Q: What does r2SCAN+rVV10 with HSE06 band edges give for C on Sb's site in wurtzite GaSb (P63mc) (in the growth that favours it most)?
A: The defect formation energy at the valence band maximum (q = 0) is 2.25 eV and the defect formation energy at the valence band maximum (q = -1) is 2.27 eV.

Q: What does r2SCAN+rVV10 shifted to the HSE06 gap give for orthorhombic CsLa2CuTeS3 (Cmcm)?
A: The refractive index along the a axis at 589 nm is 2.64, the n_b(589 nm) is 2.49 and the refractive index at 589 nm for light polarized along c is 2.60.

Task: estimate the DSH result for SrZnO2 (R-3m) (-2% biaxial strain in the (10-10) plane).
Answer: calculated smallest direct gap 5.909 eV
Experimentally, SrZnO2 (Pnma) has a band gap of 3.95 eV (nanostructure, optical absorption edge).

Task: estimate the PET-OMat-S (machine-learned potential) result for NbHfCN (R3m).
Answer: minimum optical phonon frequency ω_min at the Γ point (imaginary modes negative) 126.7 cm^-1

Q: What does HSE06 + spin-orbit coupling give for holes in hexagonal HgP2 (P63/mmc)?
A: The (PF/τ)_max (300 K) is 26 ×10¹⁰ W/(m K² s), the (PF/τ)_max (600 K) is 88 ×10¹⁰ W/(m K² s) and the (PF/τ)_max (900 K) is 160 ×10¹⁰ W/(m K² s).

Task: estimate the r2SCAN+U result for VSb2O5 (Pnma) (at 600 K).
Answer: lattice thermal conductivity 1.5 W/(m K), k_L (no isotope scattering) 1.5 W/(m K), lattice thermal conductivity κ_L for 100 nm grains 1.3 W/(m K), lattice contribution to the thermal diffusivity 0.58 mm²/s, C_V 2.54 MJ/(m³ K) and heat-capacity-weighted anharmonic linewidth (% of frequency) 5.5

Task: estimate the r2SCAN meta-GGA result for Sr2LaTaO6 (R-3).
Answer: static ε_r 43.4
In experiments on Sr(La0.5Ta0.5)O3 (alloy, P21/c), the static permittivity is 27.1 (ceramic, at 8.4 GHz).

Q: What does r2SCAN meta-GGA give for orthorhombic Ti3Ta3Ge4 (Amm2)?
A: The ⟨q_Bader⟩(Ti) is 1.25 e, the ⟨q_Bader⟩(Ta) is 0.55 e and the ⟨q_Bader⟩(Ge) is -1.35 e.

Task: estimate the r2SCAN meta-GGA result for orthorhombic KFeNp2S4 (Cmcm).
Answer: VB1–VB2 splitting in the spin channel of the VBM 0.00 eV

Task: estimate the r2SCAN meta-GGA result for orthorhombic BaCu5Ga7 (Imm2).
Answer: bandwidth of hyperbolic dispersion 0.00 eV and mean ε2 over 800–2500 nm (interband only, no Drude term) 57

Task: estimate the r2SCAN meta-GGA result for TiSi2/Si(001), with Ga segregation.
Answer: interfacial energy σ 1.48 J/m^2

Task: estimate the r2SCAN+rVV10 result for orthorhombic TlCoPaSe3 (Cmcm).
Answer: Pa 5f electron count per atom (filled states) 1.8, barycentre of the filled part of the Pa 5f band referenced to the Fermi energy -1.60 eV, Se 4p electron count per atom (filled states) 4.4 and barycentre of the filled part of the Se 4p band referenced to the Fermi energy -3.73 eV

Task: estimate the PBEsol, at the ground state's structure result for monoclinic CaLaAl3S7 (P21).
Answer: estimated energy of the trivalent cerium 5d state below the bottom of the conduction band 0.65 eV

Q: What does HSE06 + spin-orbit coupling give for holes in MgTiN2 (Pnma)?
A: The (PF/τ)_max (300 K) is 3.4 ×10¹⁰ W/(m K² s), the (PF/τ)_max (600 K) is 9.5 ×10¹⁰ W/(m K² s) and the (PF/τ)_max (900 K) is 17 ×10¹⁰ W/(m K² s).

Q: What does r2SCAN+D3(BJ)-ATM give for orthorhombic ScIn3GaN5 (Imm2)?
A: The direction-averaged hole mass m_h (harmonic mean) is 0.654 m_e.

Q: What does r2SCAN meta-GGA give for tetragonal Sr2ScPd3Sn4 (P-4m2) (remark: metallic, and in good metals electrons carry most of the heat)?
A: The bulk-to-shear modulus ratio is 3.33, the speed of sound (longitudinal) is 3.81 km/s, the v_t is 1.76 km/s, the mean acoustic wave velocity is 1.99 km/s, the Θ_D is 204 K and the κ_min is 0.49 W/(m K).